First-principles data

silver indium ditelluride (AgInTe2) (No. 122) by DFT-PBEsol → Cp (300 K) 97.56 J/(mol K), entropy at 298.15 K 189.44 J/(mol K)
Tl3BiTe3 (No. 161) by PBEsol, quasi-harmonic to first order, at constant pressure, with the electrons' part, if any → Cp at room temperature (PBEsol) 179.9 J/(mol K)
RuPd (No. 123) by DFT-PBEsol → mean coefficient of linear thermal expansion at room temperature 9.853 10⁻⁶/K, thermodynamic Grüneisen parameter γth at room temperature 2.734, Cp (300 K) 50.50 J/(mol K), entropy at 298.15 K 67.74 J/(mol K)
ZnCdTe2 (No. 115) by DFT-PBEsol → mean coefficient of linear thermal expansion at room temperature 6.744 10⁻⁶/K, thermodynamic Grüneisen parameter γth at room temperature 0.722, Cp (300 K) 97.20 J/(mol K), entropy at 298.15 K 176.76 J/(mol K)
BaHg (No. 166) by PET-OMAD-S (machine-learned potential) → mean coefficient of linear thermal expansion at room temperature 23.83 10⁻⁶/K, thermodynamic Grüneisen parameter γth at room temperature 1.595, Cp (300 K) 51.26 J/(mol K), entropy at 298.15 K 119.04 J/(mol K)
rock-salt CaO (Fm-3m) by DFT-PBE → mean coefficient of linear thermal expansion at room temperature 12.80 10⁻⁶/K, thermodynamic Grüneisen parameter γth at room temperature 1.619, Cp (300 K) 43.42 J/(mol K), entropy at 298.15 K 41.82 J/(mol K) [experiment: linear thermal expansion coefficient 13 10⁻⁶/K (ceramic, 293 to 1273 K), Grüneisen parameter 1.31, heat capacity 42.8 J/(mol K), standard entropy 9.5 cal/(mol K) (cubic)]
Er2AlSi2 (No. 71) by PBEsol, quasi-harmonic to first order, at constant pressure → Cp at room temperature (PBEsol) 117.0 J/(mol K)
La3Cu3Sb4 (No. 220) by a learned potential, quasi-harmonic to first order, at constant pressure, on a structure that the potential relaxed and DFT didn't → constant-pressure heat capacity at room temperature from a machine-learning potential 246 J/(mol K)
defect chalcopyrite cadmium aluminum sulfide (CdAl2S4) by r2SCAN, quasi-harmonic to first order, at constant pressure → heat capacity at constant pressure at room temperature (r2SCAN) 150.5 J/(mol K)
LiF (Fm-3m), at 10 GPa by PET-OMAD-S (machine-learned potential) → mean coefficient of linear thermal expansion at room temperature 18.72 10⁻⁶/K, thermodynamic Grüneisen parameter γth at room temperature 1.417, Cp (300 K) 38.70 J/(mol K), entropy at 298.15 K 29.38 J/(mol K) [experiment: LiF (Fm-3m) at ambient pressure: Grüneisen parameter 1.58 (283 K); LiF (NaCl structure, Fm-3m) at ambient pressure: linear thermal expansion coefficient 35.5 10⁻⁶/K (300 K, X-ray diffraction); LiF (cubic, Fm-3m) at ambient pressure: heat capacity 42.02 J/(mol K); LiF (rock-salt, Fm-3m) at ambient pressure: standard entropy 8.523 cal/(mol K)]
Ca5MgTi6O18 (No. 143), temperature: 300 by self-consistent phonons (a learned potential corrected by r2SCAN, on DFT's structure as the potential relaxed it when warm) → vibrational free energy at room temperature from SCPH with an r2SCAN-corrected potential 42.7 meV per atom, vibrational entropy at 300 K by SCPH in a potential corrected to r2SCAN 543 J/(mol K), dynamical stabilization temperature (SCPH, r2SCAN-corrected potential) 0.0 K, degree of anharmonicity σ at room temperature from SCPH with a machine-learned potential corrected to r2SCAN, neglecting zero-point vibrations 0.25
Ca2PdCu2Zn4 (No. 12) by PET-OMat, quasi-harmonic to first order, at constant pressure (on a structure that the potential relaxed and DFT didn't) → constant-pressure heat capacity at room temperature from a machine-learning potential 224.1 J/(mol K)
CuAu-ordered Ga2AsP by PET-OMAD-S (machine-learned potential) → entropy at 298.15 K 121.96 J/(mol K)
zincblende mercury(II) sulfide (HgS) by DFT-PBEsol → Cp (300 K) 47.00 J/(mol K), entropy at 298.15 K 87.50 J/(mol K) [experiment: heat capacity 48.8 J/(mol K) (sphalerite, 300 K), standard entropy 19.9 cal/(mol K) (metacinnabar)]
ZnCd3S4 (P-43m) by DFT-PBEsol → mean coefficient of linear thermal expansion at room temperature 4.671 10⁻⁶/K, thermodynamic Grüneisen parameter γth at room temperature 0.559, Cp (300 K) 184.40 J/(mol K), entropy at 298.15 K 276.72 J/(mol K)
NiCuAl (Imm2) by PET-OMAD-S (machine-learned potential) → lowest ω_opt(Γ) (< 0 if imaginary) 170.3 cm-1, mean coefficient of linear thermal expansion at room temperature 12.87 10⁻⁶/K, thermodynamic Grüneisen parameter γth at room temperature 1.823, Cp (300 K) 69.66 J/(mol K), entropy at 298.15 K 84.75 J/(mol K)
SiGe7 (No. 215) by PET-OMAD-S (machine-learned potential) → mean coefficient of linear thermal expansion at room temperature 5.409 10⁻⁶/K, thermodynamic Grüneisen parameter γth at room temperature 0.645, Cp (300 K) 182.96 J/(mol K), entropy at 298.15 K 248.32 J/(mol K)
LuUC2 (No. 166) by PBEsol, quasi-harmonic to first order, at constant pressure, with the electrons' part, if any → Cp at room temperature (PBEsol) 89.2 J/(mol K)
antiperovskite Sc3SnC by PET-OMAD-S (machine-learned potential) → mean coefficient of linear thermal expansion at room temperature 7.901 10⁻⁶/K, thermodynamic Grüneisen parameter γth at room temperature 1.233, Cp (300 K) 108.30 J/(mol K), entropy at 298.15 K 125.65 J/(mol K)
NaCl-type stannous selenide (SnSe) by DFT (LDA) → mean coefficient of linear thermal expansion at room temperature 18.19 10⁻⁶/K, thermodynamic Grüneisen parameter γth at room temperature 2.070, Cp (300 K) 50.60 J/(mol K), entropy at 298.15 K 91.98 J/(mol K) [experiment: SnSe (Pnma): heat capacity 47.44 J/(mol K) (polycrystal, 295 K, differential scanning calorimetry), standard entropy 86.2 J/(mol K) (298 K)]
LiH (Fm-3m) by DFT-PBEsol (remark: doubtful) → mean coefficient of linear thermal expansion at room temperature 27.61 10⁻⁶/K, thermodynamic Grüneisen parameter γth at room temperature 1.086, Cp (300 K) 27.58 J/(mol K), entropy at 298.15 K 18.260 J/(mol K) [experiment: linear thermal expansion coefficient 36.5 10⁻⁶/K (300 K, quoted in Table 2), heat capacity 27.9 J/(mol K) (298.15 K), standard entropy 20.6 J/(mol K) (cubic, 298 K)]
ThRu4Sb12 (Im-3) by PBEsol, harmonic → edge ratio ν_high/ν_low of the lowest-frequency vibrational band gap calculated with PBEsol (1 if no gap opens) 1, phonon zero-point energy (ZPE) with the PBEsol functional 27.5 meV per atom, vibrational contribution to the entropy at T = 298 K from DFT-PBEsol 626 J/(mol K), harmonic lattice specific heat at 298 K computed with the PBEsol functional 403 J/(mol K)
wurtzite cadmium monosulfide (CdS) (No. 186) by PET-OMAD-S (machine-learned potential) → lowest ω_opt(Γ) (< 0 if imaginary) 41.04 cm-1, mean coefficient of linear thermal expansion at room temperature 3.799 10⁻⁶/K, thermodynamic Grüneisen parameter γth at room temperature 0.441, Cp (300 K) 46.42 J/(mol K), entropy at 298.15 K 73.06 J/(mol K) [experiment: linear thermal expansion coefficient 4 10⁻⁶/K (hexagonal, 300 K), Grüneisen parameter -0.8 (wurtzite, low-temperature limit, from thermal expansion), heat capacity 47.6 J/(mol K) (300 K), standard entropy 71 J/(mol K) (wurtzite, 298 K)]
B2 RhGa (Pm-3m) by r2SCAN, harmonic → high-to-low edge ratio of the lowest-lying vibrational band gap at the r2SCAN level (1 if no gap opens) 1, zero-point energy (ZPE) calculated with r2SCAN 29.9 meV per atom, harmonic vibrational entropy at 298 K from r2SCAN 66.6 J/(mol K)
thorium orthogermanate (ThGeO4) (No. 141), element: Th by r2SCAN, harmonic → high-to-low edge ratio of the lowest-lying vibrational band gap at the r2SCAN level (1 if no gap opens) 1.3, zero-point energy (ZPE) calculated with r2SCAN 66.4 meV per atom, harmonic vibrational entropy at 298 K from r2SCAN 124.8 J/(mol K), average vibrational frequency of Th (r2SCAN) 131 cm-1, mean force constant of Th (r2SCAN) 302 N/m, RMS displacement of Th along one axis at 0 K (r2SCAN) 0.0265 Å
orthorhombic LaInO3 (Pnma) by PET-MAD corrected by r2SCAN, by thermodynamic integration → ΔH_fus (DFT-corrected potential) 88.5 kJ/mol, volume change on melting (DFT-corrected potential) 9.7 %, melting temperature Tm 1867 K [experiment: melting point 2150 K (roughly)]
wolframite indium orthotantalate (InTaO4) (No. 13) by PET-OMAD-S (machine-learned potential) → lowest ω_opt(Γ) (< 0 if imaginary) 104.8 cm-1, mean coefficient of linear thermal expansion at room temperature 3.651 10⁻⁶/K, thermodynamic Grüneisen parameter γth at room temperature 0.732, Cp (300 K) 115.02 J/(mol K), entropy at 298.15 K 118.68 J/(mol K)
PrPd2Hg4In3 (No. 139) by a learned potential, quasi-harmonic to first order, at constant pressure, on a structure that the potential relaxed and DFT didn't → constant-pressure heat capacity at room temperature from a machine-learning potential 251 J/(mol K)
ZnCd3Te4 (No. 215) by DFT-PBEsol → mean coefficient of linear thermal expansion at room temperature 5.853 10⁻⁶/K, thermodynamic Grüneisen parameter γth at room temperature 0.626, Cp (300 K) 194.80 J/(mol K), entropy at 298.15 K 366.24 J/(mol K)
Ra3Ba (No. 194) by PBEsol, harmonic → edge ratio ν_high/ν_low of the lowest-frequency vibrational band gap calculated with PBEsol (1 if no gap opens) 1, phonon zero-point energy (ZPE) with the PBEsol functional 8.1 meV per atom, vibrational contribution to the entropy at T = 298 K from DFT-PBEsol 260.8 J/(mol K)
Sc4Hf3Ga (P-6m2) by a learned potential, quasi-harmonic to first order, at constant pressure, on a structure that the potential relaxed and DFT didn't → constant-pressure heat capacity at room temperature from a machine-learning potential 192.8 J/(mol K)
IrRh3 (No. 221) by PET-OMAD-S (machine-learned potential) → mean coefficient of linear thermal expansion at room temperature 7.228 10⁻⁶/K, thermodynamic Grüneisen parameter γth at room temperature 2.249, Cp (300 K) 95.44 J/(mol K), entropy at 298.15 K 123.92 J/(mol K)